Computed values

Compound & Symmetry & System & experiment & Theory & Remark & Result \\
\hline
monolayer HfS2 on ZrC(100) & - & - & - & r2SCAN+rVV10 & - & unrelaxed work of separation 0.648 J/m²; spacing 2.98 Å; work function of the contact 3.97 eV; change of vacuum level on adding the sheet 1.09 eV \\
KCdIrCl6 & P312 & - & - & r2SCAN+rVV10 & - & elastic constant (C11) 48.1 GPa; elastic constant (C12) 26.2 GPa; elastic constant (C13) 16.2 GPa; elastic constant (C33) 19.7 GPa; elastic constant (C44) 10.8 GPa; elastic constant (C15) -4.9 GPa \\
Sc6PS5 & C2/m & - & - & DFT-r2SCAN & - & nearest neighbours (Sc–P) 2.54 Å; nearest neighbours (Sc–S) 2.61 Å \\
Os3Pd4 & C2/m & - & - & DFT-r2SCAN & - & density of states within about 0.2 eV of the Fermi level 0.959 states/eV per atom; shear modulus (Hill average) 127.7 GPa; Young's modulus (Hill average) 329.6 GPa; Poisson's ratio (Hill average) 0.291; longitudinal speed of sound in a polycrystal 5.143 km/s; transverse speed of sound in a polycrystal 2.794 km/s \\
C13H12ClN3O3 & Cc & - & - & r2SCAN+rVV10 & - & electron mass (along b) 4.1 m_e \\
Sr4LaO(BO3)3 & Cm & - & - & DFT-r2SCAN & - & bulk modulus 92 GPa \\
ScCu4ZnAl2 & R-3m & - & - & DFT-r2SCAN & - & volume 14 Å³ per atom \\
ZnAlAsS & R3m & 600 K & - & DFT-r2SCAN & - & frequency below which heat is carried in 100 nm grains (50%) 73 cm-1; frequency below which heat is carried in 100 nm grains (90%) 133 cm-1 \\
lutetium on diamond (111) & - & - & - & DFT-r2SCAN & - & interface energy 1.81 J/m² \\
melt-quenched amorphous In–O (40 at.% In and 60 at.% O) & - & Se replacing O (Se_O), average over sites & - & DFT-r2SCAN & the same calculation in HSE06 failed its lab check; a learned potential made the glass & transition level above valence band (+2/+1) 1.44 eV; transition level above valence band (+1/0) 0.63 eV; transition level above valence band (+2/0) 1.03 eV \\
marcasite-type iron diphosphide & Pnnm & vacant P site (Va_P) & - & r2SCAN with HSE06 band edges & - & unpaired electrons (charge +3) 4; unpaired electrons (charge +2) 3; unpaired electrons (charge +1) 2; unpaired electrons (charge 0) 1; unpaired electrons (charge -1) 0.00 \\
CrO(OH) & R3m & - & - & r2SCAN+U+rVV10 and HSE06 & - & elastic constant (C11) 284 GPa; elastic constant (C12) 80.0 GPa; elastic constant (C13) 53.6 GPa; elastic constant (C33) 236 GPa; elastic constant (C44) 16.7 GPa; elastic constant (C14) -0.6 GPa \\
TiFeNiGa & F-43m & - & - & DFT-r2SCAN & - & states at the Fermi level per eV per atom of its element (Ti 3d) 0.49; states at the Fermi level per eV per atom of its element (Fe 3d) 0.47; states at the Fermi level per eV per atom of its element (Ni 3d) 0.42; states at the Fermi level per eV per atom of its element (Ga 4s) 0.017; states at the Fermi level per eV per atom of its element (Ga 4p) 0.18 \\
La3Ni4P4O2 (1013) surface & I4/mmm & Ni2P2O-terminated, with La beneath & - & DFT-r2SCAN & - & tensile surface stress averaged over directions -0.4 N/m \\
Pmc21 ScAlN2(010) [wurtzite (10-10)] on I4/mmm Ba2ZrS4(001) & - & - & - & r2SCAN+rVV10 with HSE06 band edges & - & valence offset (film less substrate) 0.81 eV; conduction offset (film less substrate) 3.65 eV \\
Sb2O2(C2O4) & P-1 & no spin & - & r2SCAN+rVV10 & - & density 4.03 g/cm³; cohesive energy 5.08 eV/atom \\
CsBiGeS4 & P21/c & - & volume = 28.72 Å³/atom (153 K, diffraction) & DFT-r2SCAN & - & volume 30 Å³ per atom \\
TlCuHfSe3 & Cmcm & conduction electrons & - & HSE06 + SOC & - & Seebeck coefficient at 300 K (doping 1e+18 per cm³) -607 μV/K; Seebeck coefficient at 300 K (doping 1e+19 per cm³) -412 μV/K; Seebeck coefficient at 300 K (doping 1e+20 per cm³) -237 μV/K; Seebeck coefficient at 300 K (doping 1e+21 per cm³) -71 μV/K \\
Ra2CrF6 & Cmce & - & - & r2SCAN+U & - & Curie temperature 37 K; mean field temperature 88 K; Curie Weiss temperature 88 K; magnon bandwidth 23 meV \\
LaSn2Se4 & Cmcm & - & - & r2SCAN+rVV10 & - & field gradient Vzz (La) 11.6 ×10²¹ V/m²; field gradient's asymmetry (La) 0.77; quadrupole coupling size (La) 57.9 MHz; highest NQR line (La) 11.6 MHz; field gradient Vzz (Sn) -6.04 ×10²¹ V/m²; field gradient's asymmetry (Sn) 0.24 \\
Ba2Pd4AuGa3 & P-4m2 & - & - & DFT-r2SCAN & - & resistivity times mean free path along worst axis 33.7 ×10⁻¹⁶ Ω m² \\
In4SbTe3 & I4/mmm & - & - & r2SCAN+rVV10 & - & bulk modulus 53 GPa \\
CsPuS2 & R-3m & - & - & r2SCAN+rVV10 & - & sizes of spin moments (with spin-orbit coupling, Pu) 4.57 μB; net spin moment (with spin-orbit coupling) 4.85 μB per formula unit \\
C13H15Cl2NO & P21 & - & - & r2SCAN+rVV10 & - & energy above hull 219 meV/atom; cohesive energy 4.69 eV/atom; density 1.47 g/cm³ \\